Computed values

Q: What does r²SCAN+rVV10 give for amorphous 68.1In₂O₃-31.9ZnO (mol%) (remark: a learned potential made the glass)?
A: The vibrational entropy at 300 K is 2.74 k_B per atom and the zero-point energy is 59.0 meV/atom.

In the lab, YSb (Fm-3m) shows a cohesive energy of 911 kJ/mol (heats of formation), a density of 5.97 g/cm³ (298 K) and a formation enthalpy of -249.3 kJ/mol, or -1.292 eV/atom (powder, high-temperature direct synthesis calorimetry).
Task: estimate the r²SCAN+rVV10 result for B1 YSb.
Answer: energy above hull 0.0 meV/atom, cohesive energy 4.97 eV/atom, states at Fermi level 0.11 per eV per atom, unenhanced Sommerfeld coefficient 0.52 mJ/(mol K²), density 5.92 g/cm³ and formation energy with spin-orbit coupling -1.408 eV/atom

Q: What does DFT (r2SCAN) give for TbNi₂B₂ [C2/c, No. 15]?
A: The energy above hull is 0.0 meV/atom, the states at Fermi level is 0.44 per eV per atom, the unenhanced Sommerfeld coefficient is 5.15 mJ/(mol K²) and the density is 8.22 g/cm³.

Task: estimate the r²SCAN+rVV10 result for amorphous Si₂₁Sb₁₃Te₆₆ (remark: a learned potential made the glass).
Answer: vibrational entropy at 300 K 5.38 k_B per atom and zero-point energy 25.7 meV/atom